Simulation summary

When monoclinic MoZnO4 (space group No. 13) is calculated with HSE06+BSE, the binding energy Eb of the lowest-energy direct exciton is 0.487 eV, the energy of the lowest optically active exciton is 3.268 eV, the spectral reflectance at 589 nm is 17.38 % and the index of refraction at 589 nm is 2.430.

When tetragonal Cu2Te2O5Cl2 (space group No. 81) is calculated with HSE06, the computed direct band gap is 3.48 eV and the bandgap calculated with spin–orbit coupling (SOC) is 3.40 eV.

When tetragonal PtCeSi (space group No. 109) (at 4.5 GPa) is calculated with HSE06, the atomic volume is 19.6 Å^3/atom.

We ran r2SCAN on the (210) surface of orthorhombic Cd4Se3S (space group No. 31) and found that its surface energy σ is 0.35 J m⁻².

When rhombohedral Al3BiO6 (space group No. 148) is calculated with HSE06, the computed bandgap energy is 4.22 eV.

When MgZnSi (space group Cmmm) is calculated with r2SCAN, with independent particles, the k (film, λ = 365 nm) is 3.75 and the optical constant n of the film at a wavelength of 365 nm is 2.29.

When rhombohedral BaPdP2O8 (space group No. 148) is calculated with r2SCAN, the rms atomic displacement of barium per Cartesian direction at 298 K is 0.099 angstrom, the rms atomic displacement of palladium per Cartesian direction at 298 K is 0.060 angstrom, the rms atomic displacement of phosphorus per Cartesian direction at 298 K is 0.067 angstrom and the rms atomic displacement of oxygen per Cartesian direction at 298 K is 0.091 angstrom.

We ran r2SCAN+rVV10 on cubic SrO(100) with an orthorhombic IrSi(011) overlayer (remark: this method failed a lab check: work of separation) and found that its interfacial work of separation is 1.81 J m⁻².

We ran HSE06 on cubic V4HgTe8 (space group No. 216) and found that its computed direct band gap is 0.22 eV.

When trigonal CoAs2O6 (space group No. 162) is calculated with PBEsol+SOC (remark: not the ground state), the max. atomic spin moment ms is 2.630 μ_B and the largest magnitude of the atomic orbital moment μL is 0.159 μ_B. Experimentally, it has an ordered moment of 2.66 μB (for Co, low-temperature neutron powder diffraction).

When NaSn2 (space group C2/m) is calculated with HSE06, the computed direct band gap is 0.45 eV, the bandgap calculated with spin–orbit coupling (SOC) is 0.15 eV and the computed minimum vertical band gap in the presence of SOC is 0.42 eV.

We ran r2SCAN+U+rVV10 on monoclinic CoSeO3·H2O (space group No. 14) and found that its atomic volume is 10.8 Å^3/atom.

We ran r2SCAN on Li4Hg3Bi (space group I4/mmm) and found that its unscreened plasma frequency is 5.17 eV, its Fermi velocity vF (rms) is 8.05 ×10⁵ m/s, its electrical resistivity times electron MFP is 16.5 ×10⁻¹⁶ Ω m², its minimum plasma energy ħω_p is 2.66 eV, its ωp,max is 6.05 eV and its product of bulk resistivity and mean free path (ρ0λ) along the optimal axis is 12.2 ×10⁻¹⁶ Ω m².

We ran a Pourbaix diagram (r2SCAN, with tabulated energies of ions and oxides) on orthorhombic Al2Pr2Ge (space group No. 63) (pH: 7) and found that its Pourbaix decomposition energy at pH 7 and 1.23 V is 7.63 eV per atom, its atomic fraction lost to dissolution or gas evolution at pH 7 and 1.23 V (excluding O and H) is 40 % and its volume ratio of oxygen-containing solid products to the parent phase at pH 7 and 1.23 V is 0.8.

We ran r2SCAN+rVV10 on tetragonal Mn2LaBaSe5 (space group No. 123) and found that its elastic tensor component C11 is 94.5 GPa, its elastic tensor component C12 is 74.0 GPa, its elastic tensor component C13 is 25.5 GPa, its elastic tensor component C33 is 66.8 GPa, its elastic tensor component C44 is 10.4 GPa and its elastic tensor component C66 is 33.4 GPa.

We ran r2SCAN+U on trigonal PuNaKF6 (space group No. 163) and found that its saturation magnetic polarisation Js is 0.28 T.

We ran r2SCAN with HSE06 band edges on interstitial Cr (Cr_i) in 2H-AlN (in the growth that favours it most) and found that its ΔEf(q = +4) with the Fermi energy at the VBM is -0.50 eV, its ΔEf(q = +3) with the Fermi energy at the VBM is -1.19 eV, its ΔEf(q = +2) with the Fermi energy at the VBM is 0.83 eV, its ΔEf(q = +1) with the Fermi energy at the VBM is 3.75 eV, its ΔEf(q = 0) with the Fermi energy at the VBM is 8.12 eV and its ΔEf(q = -1) with the Fermi energy at the VBM is 14.31 eV.

We ran r2SCAN on trigonal ZrHfN (space group No. 156) and found that its absorptive part of the interband relative permittivity at 0.5 eV is 13, its absorptive part of the interband relative permittivity at 0.75 eV is 23, its absorptive part of the interband relative permittivity at 1 eV is 22, its absorptive part of the interband relative permittivity at 1.25 eV is 20, its absorptive part of the interband relative permittivity at 1.5 eV is 14 and its absorptive part of the interband relative permittivity at 2 eV is 17.

When spinel Ga2ZnO4 (space group No. 227) is calculated with vdW-DF3-opt1, the atomic volume is 10.4 Å^3/atom.

When InS (space group Immm) is calculated with HSE06 with spin-orbit coupling where it matters, at 300 K, the m*_DOS,h (HSE06) is 3.41 m_e.

We ran r2SCAN+rVV10 on rhombohedral In4HgP4S (space group No. 160) and found that its ratio of bulk to shear moduli (K/G) is 2.30, its longitudinal wave speed cL is 4.52 km/s, its transverse sound velocity is 2.37 km/s, its mean acoustic wave velocity is 2.65 km/s, its ΘD is 268 K and its amorphous limit of the lattice thermal conductivity is 0.59 W m⁻¹ K⁻¹.

When orthorhombic MnYKS3 (space group No. 63) is calculated with r2SCAN+rVV10, the DOS effective mass md* of the conduction band is 3.9 m_e, the CB effective density of states at 300 K is 1.9e+20 cm^-3, the energy offset of the next same-spin conduction band is 0.06 eV, the hole effective mass is 3.2 m_e, the m*_DOS,h is 4.9 m_e and the 300 K effective density of valence-band states NV is 2.7e+20 cm^-3.

We ran r2SCAN on tetragonal Al4RhLaGe2 (space group No. 123) and found that its lightness in the CIE L*a*b* color space is 78, its a* coordinate in CIELAB color space is 2, its b* is 2 and its chroma in the CIE L*a*b* colour space is 3.

When PtIn2 on Si(111) is calculated with r2SCAN, the interfacial energy is 0.65 J m⁻².